trigonal ZrMo₂S₈ in P3̄m1, no. 164 by r2SCAN+D3(BJ) -> volume per atom 25.2 Å³ per atom
Mg3Hf5ZrN3 in Cm by HSE06 -> volume per atom 17.3 Å³ per atom
monoclinic Ti₂SSe₃ in Pm, no. 6 by r2SCAN+D3(BJ) -> volume per atom 21.2 Å³ per atom
monoclinic NaInGa₂I₄ in P2/m, no. 10 by r2SCAN+rVV10 -> volume per atom 35.9 Å³ per atom
rhombohedral NiAgCu₅ in R3m, no. 160, biaxially strained by +2% in the (0001) plane by PBEsol -> volume per atom 12.3 Å³ per atom
Zn2P2S6 in C2/m by RPBE -> volume per atom 26.6 Å³ per atom
monoclinic Cs₃HIBr in P2₁/m, no. 11 by r2SCAN+rVV10 -> volume per atom 42.7 Å³ per atom
orthorhombic Hf₄Fe₃Pt in Pmmm, no. 47, ↑↓↑↓ spin stacking of (100) planes by PBEsol -> volume per atom 15.9 Å³ per atom
BaIrIn2 in Cmcm, at 1 GPa by MACE-MPA-0 (machine-learned potential) -> volume per atom 26.3 Å³ per atom; vs experimental value: BaIrIn2 (Cmcm) at ambient pressure: volume 25.71 Å³/atom (diffraction)
tetragonal Li₂ZnSnTe₄ in I4̄2m, no. 121 by PBEsol -> volume per atom 30.3 Å³ per atom
monoclinic Sc₂HfZr₃N₆ in C2/m, no. 12 by r2SCAN -> volume per atom 11.7 Å³ per atom
rhombohedral CuAsTeSe in R3m, no. 160 by r2SCAN+rVV10 -> volume per atom 25.4 Å³ per atom